The first ionization energy is 6.76 eV for niobium, 9.23 eV for gold, 8.97 eV for iridium and 11.81 eV for bromine.